{"compound": "monoclinic NiPdGaF₆", "space_group": "C2/c, monoclinic", "method": "r2SCAN+U", "bulk modulus [GPa]": 56}
{"compound": "KCu2S3", "space_group": "Cmcm", "method": "r2SCAN+rVV10", "bulk modulus [GPa]": 37}
{"compound": "Li2BaSnTe4", "space_group": "I-42m", "method": "r2SCAN+rVV10", "bulk modulus [GPa]": 28}
{"compound": "Ti2Pd2InGa", "space_group": "P-6m2", "method": "PET-OMAD-S (machine-learned potential)", "bulk modulus [GPa]": 139}
{"compound": "orthorhombic KSmF₄", "space_group": "Pnma, orthorhombic", "method": "DFT-r2SCAN", "bulk modulus [GPa]": 69}
{"compound": "Ag2ScInS4", "space_group": "I-4", "method": "WC", "bulk modulus [GPa]": 68}
{"compound": "mullite-type BiMn₂O₅", "method": "LDA, Reuss's bound, as under hydrostatic pressure", "bulk modulus [GPa]": 171, "experimental value": "bulk modulus = 138 GPa (synchrotron powder XRD in diamond anvil cell)"}
{"compound": "tetragonal SrRhIrGe₂", "space_group": "P4/nmm, tetragonal", "method": "DFT-r2SCAN", "bulk modulus [GPa]": 128}
{"compound": "Ti5Ta4W2", "space_group": "P-1", "method": "DFT-r2SCAN", "bulk modulus [GPa]": 161}
{"compound": "monoclinic Mo₂SiSe₄S₂", "space_group": "Pc, monoclinic", "method": "DFT-r2SCAN", "bulk modulus [GPa]": 22}
{"compound": "tetragonal ZnBeSi₂N₄", "space_group": "I4̄, tetragonal", "method": "DFT-r2SCAN", "bulk modulus [GPa]": 224}
{"compound": "tetragonal Y₂Ni₃RhGa₄", "space_group": "P4̄m2, tetragonal", "method": "DFT-r2SCAN", "bulk modulus [GPa]": 127}
{"compound": "DyFeB4", "space_group": "Pbam", "method": "DFT-r2SCAN", "bulk modulus [GPa]": 199}
{"compound": "Pd5Ga3", "space_group": "Cmmm", "method": "DFT-r2SCAN", "bulk modulus [GPa]": 165}
{"compound": "orthorhombic Mg₂InNbN₄", "space_group": "Pmn2₁, orthorhombic", "method": "DFT-r2SCAN", "bulk modulus [GPa]": 136}
{"compound": "MoPd3", "space_group": "R-3m", "method": "DFT-r2SCAN", "bulk modulus [GPa]": 207}
{"compound": "Ti2S", "space_group": "P-3m1", "method": "DFT-r2SCAN", "bulk modulus [GPa]": 132}
{"compound": "tetragonal Ag₂ScAlTe₄", "space_group": "I4̄, tetragonal", "method": "r2SCAN+rVV10", "bulk modulus [GPa]": 47}
{"compound": "MgSnF4", "space_group": "Cmc21", "method": "DFT-r2SCAN", "bulk modulus [GPa]": 44}
{"compound": "tetragonal LaCoRuGe₂", "space_group": "I4̄m2, tetragonal", "method": "DFT-r2SCAN", "bulk modulus [GPa]": 120}
{"compound": "orthorhombic ordered Sn₀.₅Si₀.₅O₂", "space_group": "Cmmm, orthorhombic", "method": "MACE-MPA-0 (machine-learned potential)", "bulk modulus [GPa]": 227}
{"compound": "rhombohedral MnGaCr₂Te₆", "space_group": "R3, rhombohedral", "method": "r2SCAN+rVV10", "bulk modulus [GPa]": 59}
{"compound": "tetragonal Hf₂FeNi₉", "space_group": "P4/mmm, tetragonal", "method": "DFT-r2SCAN", "bulk modulus [GPa]": 202}
{"compound": "orthorhombic Na₂SrVO(PO₄)₂", "space_group": "Pnma, orthorhombic", "method": "r2SCAN+U", "bulk modulus [GPa]": 88}
{"compound": "monoclinic Ga₂Se₅", "space_group": "C2/m, monoclinic", "method": "DFT-r2SCAN", "bulk modulus [GPa]": 15}
{"compound": "tetragonal TiPtCu", "space_group": "P4/nmm, tetragonal", "method": "DFT-PBEsol", "bulk modulus [GPa]": 184}
{"compound": "Sc2PdIn", "space_group": "P4/mmm", "method": "DFT-r2SCAN", "bulk modulus [GPa]": 90}
{"compound": "cubic ordered Mg₀.₂₅Hg₀.₇₅Se", "space_group": "P4̄3m, cubic", "method": "r2SCAN+rVV10", "bulk modulus [GPa]": 52}
{"compound": "orthorhombic HfCoP", "space_group": "Pnma, orthorhombic", "method": "DFT-PBEsol", "bulk modulus [GPa]": 225}
{"compound": "tetragonal PbZr₂O₂", "space_group": "I4/mmm, tetragonal", "method": "DFT-r2SCAN", "bulk modulus [GPa]": 133}
{"compound": "ScAl7O12", "space_group": "Pc", "method": "DFT-r2SCAN", "bulk modulus [GPa]": 238}
{"compound": "SrPdCuAl5", "space_group": "Imm2", "method": "DFT-r2SCAN", "bulk modulus [GPa]": 84}